compound	conventional cell volume (measured)
Au3Dy3Sb4 (Au3Y3Sb4 type, I-43d, 40 atoms per cell)	944.4 Å³, or 23.61 Å³ per atom
BaPt2 (C15 Cu2Mg type, Fd-3m, Z = 8)	496.8 Å³, or 20.70 Å³ per atom
EuC6N9 (Cmcm, Z = 4, diffraction)	893.7 Å³, or 13.96 Å³ per atom
Sr2FeO4 (I4/mmm, Z = 2, 1.8 K, neutron powder diffraction)	183 Å³, or 13.07 Å³ per atom